Computed values

Compound  Space group  Case  expt.  Functional  Remark  Result
La2SeS2  P-3m1  -  -  r2SCAN+rVV10  -  K/μ 2.57; longitudinal sound velocity vL 4.33 km s⁻¹; speed of sound (transverse waves) 2.19 km s⁻¹; mean sound velocity vm 2.46 km s⁻¹; TD 241 K; amorphous limit of the lattice thermal conductivity 0.53 W/(m·K)
CuPtCoTi  Pmmm  -  -  r²SCAN  -  occupation n_3d per Ti atom 2.9; mean energy of the filled titanium 3d states measured from the Fermi level -2.97 eV; occupation n_3d per Co atom 7.9; mean energy of the filled cobalt 3d states measured from the Fermi level -1.97 eV; occupation n_5d per Pt atom 9.0; mean energy of the filled platinum 5d states measured from the Fermi level -4.52 eV
CuZnGeO4  P4122  -  -  HSE  -  computed energy gap 3.5 eV
PtRh4  I4/m  on the lattice of Rh4Ni  -  r2SCAN+rVV10  -  density of states N(E) averaged over approximately EF ± 0.2 eV 1.209 states/eV per atom
C13H12O6  P2_1  -  -  r2SCAN+rVV10  -  E_above_hull 266 meV per atom; atomisation energy per atom 5.04 eV/atom; mass per unit volume 1.60 g/cm³
Ba2Cu2Cm2Ti2O11  P4/mmm  -  -  r²SCAN  -  computed lowest direct bandgap 0.60 eV
CuAu-ordered Ga2AsP  P-4m2  -  -  HSE06 with spin–orbit coupling  -  intrinsic Scc(900 K) -261 uV/K
Cd3MgS2Se2  R3m  +1% biaxial strain in the (0001) plane  -  mTASK  -  computed energy gap 1.3 eV
Al2Ga3N4Sb  Cm  -  -  GGA-PBEsol  -  average distance from the Sb site to its 4 nearest neighbors 2.583 Å
Cu2ScAlSe4  I-42m  +0.5% biaxial strain in the (001) plane  -  GGA-PBEsol  without LO-TO splitting  highest phonon wavenumber at q = 0 (without LO–TO splitting) 345 cm-1
CuYGdO4  Cmcm  -  -  MACE-MPA-0 (machine-learned potential)  doubtful: the cell and its end members may not have kept one structure  mixing enthalpy with respect to I4/mmm Gd2CuO4 and I4/mmm Y2CuO4 -1.029 meV per atom
In6NiCa  P4/mmm  -  -  r²SCAN  -  CIE 1976 lightness 85; a* value 0.00; CIELAB yellow-blue coordinate b* -2; CIELAB chroma 2
fluorite-type lutetium dihydride  Fm-3m  -  band gap = 0 eV (a metal, no gap)  r2SCAN+D3(BJ)-ATM  -  computed energy gap 0.0 eV
calcium carbonate-IIIb  -  p-type transport  -  HSE06 with spin–orbit coupling  -  thermoelectric power (TEP) at 300 K with doping of 1e+18 per cubic centimetre 691 uV/K; thermoelectric power (TEP) at 300 K with doping of 1e+19 per cubic centimetre 493 uV/K; thermoelectric power (TEP) at 300 K with doping of 1e+20 per cubic centimetre 297 uV/K; thermoelectric power (TEP) at 300 K with doping of 1e+21 per cubic centimetre 119 uV/K
Ni2CuAl3  P4/mmm  (100) surface, ending in half a plane of Al over Ni2Cu  -  r²SCAN  -  surface relaxation Δz of the outer Al atoms (relative to the slab center, outward positive) -0.08 Å
RhPdGa2  C2/m  -  -  r²SCAN  -  electric field gradient Vzz at Rh -1.22 ×10²¹ V/m²; EFG asymmetry parameter η at the Rh site 0.62; electric field gradient Vzz at Pd 2.35 ×10²¹ V/m²; EFG asymmetry parameter η at the Pd site 0.65; modulus of the palladium nuclear quadrupole coupling e²Qq/h 37.5 MHz; highest Pd NQR frequency 10.5 MHz
RhBi2AgO6  R3  -  -  r2SCAN shifted to the HSE06 gap  -  computed offset of the absorption onset above the band gap 0.00 eV; direct absorption edge (α = 10 μm⁻¹) 1.02 eV; α_direct at λ = 589 nm 32 per μm; maximum theoretical PV efficiency for a 0.5-micrometer-thick absorber (direct absorption only) 30.9 %
Sc3Sb2Te  Immm  -  -  r²SCAN  -  average volume per atom 25 Å^3/atom
MoCuSe4  P-1  -  -  r²SCAN  -  formation energy from the elements -0.2 eV/atom
GeV3O9  Cc  -  -  r2SCAN+DMFT at 600 K, paramagnetic  -  largest unscreened (instantaneous) local moment along one axis within DMFT 1.57 Bohr magnetons; largest screened local moment along one axis from paramagnetic DMFT 0.83 Bohr magnetons
In2Cs3I7  I4/mmm  -  -  r2SCAN+rVV10  -  Fermi-level DOS including spin-orbit effects 0.16 per eV per atom
RbNaAuAs  P21/m  -  -  r2SCAN+rVV10  -  average volume per atom 27 Å^3/atom
FrF5  C2/c  -  -  r²SCAN  -  hole effective mass along a 0.74 m_e; mh* along b 10 m_e
BiSr3P  Pnma  at 300 K  -  r2SCAN+rVV10  -  upper cut-off frequency enclosing 50% of the integrated spectral thermal conductivity κ(ω) 34 cm-1; upper cut-off frequency enclosing 90% of the integrated spectral thermal conductivity κ(ω) 149 cm-1
TaMg2AcN4  Pmn2_1  -  -  r²SCAN  -  E_above_hull 6 meV per atom; atomisation energy per atom 5.57 eV/atom; mass per unit volume 6.90 g/cm³; SOC-corrected formation energy -1.309 eV/atom
CdCu2SiSe2S2  C2  -  -  derived from AMSET without the carriers' screening of phonons (r2SCAN's bands fitted to HSE06's, with spin-orbit coupling), and from the phonons' Boltzmann equation (r2SCAN)  -  maximum p-type thermoelectric figure of merit at 600 K (κL scaled from 300 K) 0.512
HfPdAl2  Cmcm  -  -  r²SCAN  -  CIE 1976 lightness 79; a* value -1; CIELAB yellow-blue coordinate b* 5; CIELAB chroma 5
LaInPO  R-3m  at 600 K  -  r²SCAN  -  a-axis phonon thermal conductivity κph 4.7 W/(m·K); LTC along the b-axis 4.7 W/(m·K); κ_lat (c axis) 3.2 W/(m·K)
BaLaAl2O6  Fm-3m  -  -  SevenNet-l3i5 (machine-learned potential)  -  bulk modulus K 167 GPa
Rh2UGe2  P4/nmm  -  -  r²SCAN  not the ground state  density of states N(E) averaged over approximately EF ± 0.2 eV 0.855 states/eV per atom; spin polarisation near the Fermi level 49.31 %; largest on-site spin moment 2.352 Bohr magnetons
TiSrTeO6  P312  p-type transport  -  HSE06 with spin–orbit coupling  The holes are so heavy that they may hop rather than move in bands, which the calculation assumes  peak relaxation-time-normalized power factor at 300 K 14 ×10¹⁰ W/(m K² s); peak relaxation-time-normalized power factor at 600 K 16 ×10¹⁰ W/(m K² s); peak relaxation-time-normalized power factor at 900 K 16 ×10¹⁰ W/(m K² s)
SrSc2O4  Pnma  electrons  -  r2SCAN with spin–orbit coupling  -  peak relaxation-time-normalized power factor at 300 K 4.6 ×10¹⁰ W/(m K² s); peak relaxation-time-normalized power factor at 600 K 13 ×10¹⁰ W/(m K² s); peak relaxation-time-normalized power factor at 900 K 22 ×10¹⁰ W/(m K² s)